Calculated properties

## monoclinic Ge1 Mo9 (#12)
DFT-PBEsol results
enthalpy of formation: 0.0 eV atom⁻¹

## monoclinic Ga2 Na2 O3 (#12)
DFT-r2SCAN results
enthalpy of formation: -1.8 eV atom⁻¹

## rhombohedral Ba3 Mo1 O6 (#148)
DFT-HSE06 results
enthalpy of formation: -2.6 eV atom⁻¹

## tetragonal Ge1 Pu3 (#99)
PET-OMat-S (machine-learned potential) results
remark: doubtful
enthalpy of formation: -0.4 eV atom⁻¹

## tetragonal Mg1 Pt2 Sc3 (#123)
MS1 results
enthalpy of formation: -0.9 eV atom⁻¹

## tetragonal Mg1 Y2 (#123)
MS-B86bl results
enthalpy of formation: -0.1 eV atom⁻¹

## orthorhombic ordered Sr₀.₅Ca₀.₅TiO₃ (#63)
DFT-r2SCAN results
enthalpy of formation: -3.4 eV atom⁻¹

## cubic Au1 Ca2 Ga1 (#225)
PBEsol+D3 results
enthalpy of formation: -0.6 eV atom⁻¹

## orthorhombic Pb1 Sc2 Te4 (#62)
DFT-HSE06 results
enthalpy of formation: -1.1 eV atom⁻¹

## orthorhombic Se3 Sr2 Zn1 (#62)
r2SCAN+rVV10 results
enthalpy of formation: -1.8 eV atom⁻¹

## hexagonal Ge2 Ni3 Pt3 Si1 (#189)
DFT-PBEsol results
enthalpy of formation: -0.5 eV atom⁻¹

## Sr8As2P3 (Cmmm)
r2SCAN+rVV10 results
enthalpy of formation: -1.2 eV atom⁻¹

## rock-salt CrN (Fm-3m)
DFT-HSE06 results
enthalpy of formation: -0.8 eV atom⁻¹
experimental value: formation enthalpy -117 kJ/mol (298 K, Kubaschewski thermochemical tables)

## orthorhombic F2 O1 Te1 (#52)
r2SCAN+rVV10 results
enthalpy of formation: -1.8 eV atom⁻¹

## Dion–Jacobson CsNdTa₂O₇ (#123)
DFT-r2SCAN results
enthalpy of formation: -3.2 eV atom⁻¹

## monoclinic Si4 Ta3 Ti1 Zr1 (#4)
DFT-PBEsol results
enthalpy of formation: -0.8 eV atom⁻¹

## hexagonal Ba3 H6 La1 O12 Sr2 Ti6 (#187)
DFT-r2SCAN results
enthalpy of formation: -2.5 eV atom⁻¹

## tetragonal Co5 Ta1 Ti4 (#123)
DFT-r2SCAN results
enthalpy of formation: -0.4 eV atom⁻¹

## Cs4AgAuSb2 (C2/m)
r2SCAN+rVV10 results
enthalpy of formation: -0.6 eV atom⁻¹

## TiIrGe (P-62c)
DFT-r2SCAN results
enthalpy of formation: -0.8 eV atom⁻¹

## cubic Ga1 Mo6 Sb1 (#200)
DFT-r2SCAN results
enthalpy of formation: -0.1 eV atom⁻¹

## orthorhombic Co2 Ni1 Zr2 (#71)
PET-OMat-S (machine-learned potential) results
enthalpy of formation: -0.3 eV atom⁻¹

## orthorhombic Cu2 Rh1 Sr2 (#71)
DFT-r2SCAN results
enthalpy of formation: -0.1 eV atom⁻¹

## monoclinic Au1 Bi2 In6 (#10)
DFT-r2SCAN results
enthalpy of formation: -0.1 eV atom⁻¹